Calculated properties

crystal, functional, remark, thermal expansion coefficient along the c axis at 300 K [10⁻⁶/K], experimental value
cristobalite-like boron phosphate, r2SCAN, doubtful: two programs disagree under PBEsol, -2.370, "linear thermal expansion coefficient 2.1 10⁻⁶/K (powder, along c, 298 to 1173 K, high-temperature X-ray diffraction)"